Calculated properties

cubic perovskite KTaO3(110) grown on orthorhombic perovskite BaTiO3(010), lattice match 2
functional: r²SCAN+rVV10
work of separation: 2.85 J/m²
shortest distance across: 2.04 Å
interface dipole: 0.569 eV

orthorhombic GeSe2 (space group Ibam), neutral Se monovacancy, μ_Se at the Se-rich limit
functional: r²SCAN+rVV10
formation energy: 1.8 eV

Ni(111)/TiO2-terminated SrTiO3(001) (cubic perovskite type) interface
functional: r²SCAN+rVV10
spacing: 2.07 Å

tetragonal CsLiHgTe2 (space group I-4m2), Hg-site La
functional: HSE
transition level above valence band (+1/0): 1.49 eV
transition level below conduction band (+1/0): 0.01 eV

orthorhombic YZrCu (space group Cmcm)
functional: r²SCAN
field gradient Vzz (Y): 3.17 ×10²¹ V/m²
field gradient's asymmetry (Y): 0.81
field gradient Vzz (Zr): 7.16 ×10²¹ V/m²
field gradient's asymmetry (Zr): 0.74
quadrupole coupling size (Zr): 30.5 MHz
highest NQR line (Zr): 8.41 MHz

cubic AlP(110) on top of hexagonal ZnO(10-10), lattice match 2
functional: r²SCAN+rVV10 with HSE06 band edges
valence offset (film less substrate): 1.23 eV
conduction offset (film less substrate): 0.970 eV

Na2VO(P2O7) (space group P4bm)
functional: r²SCAN+U
nearest neighbours (P–O): 1.49 Å
nearest neighbours (V–O): 1.59 Å
nearest neighbours (Na–O): 2.57 Å

Nb3Ge5As (space group C2)
functional: r²SCAN+SOC
density of states within about 0.2 eV of the Fermi level: 0.318 states/eV per atom

orthorhombic BaTi2O5 (space group Pmmn)
functional: BEEF-vdW
volume: 16 Å³/atom
measured: BaTi2O5 (C2): volume 12.70 Å³/atom (293 K, diffraction)

W2SnS3Se3 (space group Cm), +0.8% biaxial strain in the (001) plane
functional: PET-OMat-S+D3(BJ) (machine-learned potential)
energy relative to the unstrained cell: 1.138 meV/atom
mean in-plane stress, positive in tension: 1.087 GPa

tetragonal Ag5Cu3 (space group P4/mmm), -0.75% axial strain in the [110] direction
functional: PET-OMat-S (machine-learned potential)
lowest optical phonon at the zone centre (negative if imaginary): 45.03 cm⁻¹

rhombohedral Zn6Ga12Sn (space group R-3m)
functional: r²SCAN
absorption of a small sphere in water (400 to 700 nm): 5.3 μm²/μm³
absorption of a small sphere in water (700 to 1350 nm): 1.2 μm²/μm³

monoclinic Tl3AcSc2Se6 (space group C2/m)
functional: r²SCAN+rVV10
mean Bader basin volume (Tl): 30.6 Å³
mean Bader basin volume (Sc): 11.2 Å³
mean Bader basin volume (Ac): 25.0 Å³
mean Bader basin volume (Se): 33.4 Å³

rhombohedral SiGe8C (space group R3m)
functional: r²SCAN
lowest optical phonon at the zone centre (negative if imaginary): 52.92 cm⁻¹

Cd2Si3Se7S (space group Cm)
functional: HSE
theoretical least direct gap: 2.70 eV

CuAgSi4As6 (space group Cm)
functional: GGA-PBEsol
volume: 21 Å³/atom

CoMnSeO6 (space group C2/c)
functional: r²SCAN+U
bulk modulus: 180 GPa

rhombohedral Y2MgNiO6 (space group R-3)
functional: r²SCAN+U
electron mass (in the ab plane): 3.9 m_e
electron mass (along c): 1.9 m_e

monoclinic Sr(SCN)2 (space group C2/c)
functional: r²SCAN
shear modulus: 15.3 GPa
Young's modulus: 38.7 GPa
Poisson ratio: 0.26
density: 2.52 g/cm³
hydrostatic bulk modulus: 24.8 GPa
universal anisotropy index: 1.0

tetragonal MgSnSb2 (space group I-42d)
functional: HSEsol
theoretical least direct gap: 1.05 eV
density: 4.76 g/cm³
energy above competing phases: 22 meV/atom

hexagonal Sc2O2Se (space group P6_3/mmc), electron carriers
functional: HSE06 + spin-orbit coupling
highest power factor over relaxation time (300 K): 7.1 ×10¹⁰ W/(m K² s)
highest power factor over relaxation time (600 K): 20 ×10¹⁰ W/(m K² s)
highest power factor over relaxation time (900 K): 34 ×10¹⁰ W/(m K² s)

tetragonal Sr2ScHO3 (space group P4/nmm)
functional: r²SCAN shifted to the HSE06 gap
refractive index at long wavelengths: 1.88
electronic permittivity: 3.55
refractive index at 589 nm: 1.92
birefringence at long wavelengths: 0.014
birefringence at 589 nm: 0.013
Abbe number: 32

orthorhombic Ba2BiAlSe5 (space group Cmc2_1)
functional: r²SCAN shifted to the HSE06 gap + spin-orbit coupling
theoretical onset above band gap: 0.19 eV
onset of direct absorption at 10 per μm: 2.39 eV
direct absorption at 589 nm: 1.6 per μm
efficiency of an ideal solar cell 0.5 μm thick by direct absorption: 18.6 %

rhombohedral AgInSeTe (space group R3m)
functional: MACE-MPA-0 (machine-learned potential)
volume: 32 Å³/atom